DFT results

compound  symmetry  system  method  remark  result  experiment
ZrSiO4  I41/amd  -  r2SCAN+D3  -  bulk modulus B0 230 GPa  bulk modulus 233.3 GPa (zircon, 293 K, resonant ultrasound spectroscopy)
PbH4  C2/c  at 2 GPa  GW (G0W0@HSE06)  -  calculated bandgap 5.64 eV  -
Sn8Au2PdNi  I4/mmm, No. 139  -  DFT-HSE06  -  DOS near EF (about ±0.4 eV) 0.364 states/eV per atom; arithmetic mean of the Voigt and Reuss shear moduli 7.28 GPa; Young's modulus (Voigt–Reuss–Hill average) 21.20 GPa; maximum zone-centre phonon frequency ω_max of the modelled cell 156.1 cm^-1; formation energy referenced to the P4/mmm phases of PdAuSn4 and NiAuSn4 -2.249 meV/atom; Hill-averaged Poisson ratio 0.456  -
Al2MgSiN4  Pmn21, No. 31  temperature: 900, bands: hse06, carriers: holes, doping: 19  AMSET without the carriers' screening of phonons (r2SCAN's bands fitted to HSE06's, with spin-orbit coupling)  -  AMSET hole drift mobility at T = 900 K 2 cm2/V·s; hole drift mobility along the second-best axis at T = 900 K from AMSET 1 cm2/V·s; ratio of POP to total scattering rate for holes in the pristine crystal at T = 900 K 83 %; 1/τ_POP (holes, pure crystal, 900 K) 323.1 per ps; μp from AMSET at 900 K and 10¹⁹ holes/cm³ 1 cm2/V·s; hole conductivity σp from AMSET (10¹⁹ holes/cm³, 900 K) 2 S/cm  -
Al4Pd2LaSi  P4/nmm, No. 129  -  DFT-r2SCAN  -  single-crystal elastic constant C11 165 GPa; single-crystal elastic constant C12 82.7 GPa; single-crystal elastic constant C13 76.3 GPa; single-crystal elastic constant C33 188 GPa; single-crystal elastic constant C44 60.5 GPa; single-crystal elastic constant C66 59.7 GPa  -
AuLaSb2  P4/nmm, No. 129  -  r2SCAN+rVV10  -  R at λ = 450 nm 55 %; R at λ = 550 nm 57 %; R at λ = 633 nm 51 %; R at λ = 650 nm 50 %  -
Pb2SrO2Te  P21/m, No. 11  -  r2SCAN+rVV10  -  hole effective mass along [010] 0.49 m_0; effective hole mass 18° away from the [101] direction 0.85 m_0; effective hole mass 17° away from the [10−1] direction 1.2 m_0  -
SiAsS  P-1, No. 2  -  r2SCAN + SOC  -  Seebeck coefficient at zero doping and T = 900 K -209 uV/K  -
(100)-oriented Sc4SiPS2 surface  I-4m2, No. 119  10.5 Å thin film  DFT-r2SCAN  -  calculated bandgap 0.00 eV  -
Mn2OF3  Imma, No. 74  -  r2SCAN+U  -  single-crystal elastic constant C44 17.5 GPa; single-crystal elastic constant C55 35.8 GPa; single-crystal elastic constant C66 53.6 GPa  -
CuAgBrCl2  P-1, No. 2  -  DFT-HSE06  -  max abs(m) in Cu atomic spheres 0.62 μB; max abs(m) in Cl atomic spheres 0.15 μB  -
(100)-oriented RuPdSbTe3 surface  P21, No. 4  -  r2SCAN+rVV10  -  surface energy 0.76 J/m2  -
Bi4Ag3La3  I-43d, No. 220  -  r2SCAN+rVV10  -  rigidity modulus 35.9 GPa; Young's modulus of elasticity 91.0 GPa; Poisson coefficient 0.27; volumetric mass density 9.44 g/cc; B 65.6 GPa; universal elastic anisotropy index 0.04  -
MgBaRb2Cl6  P21/c, No. 14  -  r2SCAN+rVV10  -  average partial charge on rubidium by Bader partitioning 0.87 e; average partial charge on barium by Bader partitioning 1.59 e; average partial charge on magnesium by Bader partitioning 1.75 e; average partial charge on chlorine by Bader partitioning -0.85 e  -
Al2GaBiS6  C2/c, No. 15  -  r2SCAN+rVV10  -  distance to the convex hull 82 meV/atom; cohesive energy Ec 4.02 eV/atom; volumetric mass density 3.57 g/cc; ΔEf with SOC -0.835 eV/atom  -
Ag3SbF12  P-1, No. 2  -  PBEsol+U  -  ν of the strongest IR band 472 cm^-1; integrated intensity of the strongest infrared absorption band 997 km/mol; total infrared absorption intensity 3705 km/mol; maximum polar-mode LO frequency ωLO 663 cm^-1  -
murchisite (Cr5S6)  -  -  DFT-r2SCAN  -  dip position in the reflection spectrum 450 nm; R_min at the reflectivity dip 27 %  -
Bi2AsSe  R-3m, No. 166  -  r2SCAN+rVV10  -  formation energy from the elements -0.11 eV/atom  -
UPS  P4/nmm  (001) surface, ending in S over U  DFT-r2SCAN  -  mean of the two principal surface stresses (tension positive) 2.3 N/m  -
CaSnO3  R-3  Cl on O's site, in the growth that favours it most  r2SCAN with HSE06 band edges  further charges may be stable  formation energy at the VBM for charge state -1 8.26 eV  -
Ca4Pd7Au6  Im-3m  -  DFT-r2SCAN  -  absorption cross section per unit volume of a small sphere in water from 400 to 700 nm 19 μm²/μm³; absorption cross section per unit volume of a small sphere in water from 700 to 1350 nm 7.9 μm²/μm³  -
SiC2N6H12F6  C2/m, No. 12  -  r2SCAN+D4  -  formation energy from the elements -1.19 eV/atom  -
CuPt4Co  P4/mmm, No. 123  -  DFT-r2SCAN  -  volume dependence of the magnetic moment, ∂ln m/∂ln V 0.26; B 238 GPa  -
Pd3MnO8  R-3m, No. 166  temperature: 600 K  DFT-r2SCAN  -  median MFP of heat-carrying phonons 67 nm; median speed of heat-carrying phonons 3.2 km s⁻¹; median relaxation time τ of the heat carriers 21 ps  -
ZnTaNb6  I4/mmm, No. 139  -  WC  -  DOS near EF (about ±0.2 eV) 1.221 states/eV per atom  -
YRh2B2  Fddd  -  DFT-r2SCAN  -  single-crystal elastic constant C44 49.4 GPa; single-crystal elastic constant C55 74.0 GPa; single-crystal elastic constant C66 40.7 GPa  -
Mn7Sc3B2  R-3m, No. 166  -  DFT-r2SCAN  -  number of electrons in occupied 3d states per Sc atom 1.9; band center ε_3d − EF of occupied Sc states -1.57 eV; number of electrons in occupied 3d states per Mn atom 5.7; band center ε_3d − EF of occupied Mn states -2.51 eV; number of electrons in occupied 2p states per B atom 2.8; band center ε_2p − EF of occupied B states -3.45 eV  -
Ir2SrO6  P-31m, No. 162  [11-20], [1-100] shear strain component = +3.6%  DFT-r2SCAN  doubtful  lowest zone-center optical phonon frequency (negative if imaginary) -89.11 cm^-1  -
TiCaN2  R-3m, No. 166  -  r2SCAN + SOC  -  SOC-induced valence-band spin splitting 0.00 meV; valence-band spin-splitting coefficient α 0.00 eV Å; conduction-band spin splitting 0.00 meV; CB spin-splitting coefficient α 0.00 eV Å  -
V3O6(AsO4)  P-4m2  -  DFT-r2SCAN  -  refractive index for light polarized perpendicular to the c axis 2.392; index of refraction for c-polarized light 1.821  -
Cd4Te3Se  Pmm2  -  r2SCAN+rVV10  -  single-crystal elastic constant C44 19.7 GPa; single-crystal elastic constant C55 19.7 GPa; single-crystal elastic constant C66 8.1 GPa  -
TiIn2CaO6  R3, No. 146  P = 9 GPa  DFT-r2SCAN  -  calculated direct gap Eg,dir 3.681 eV  -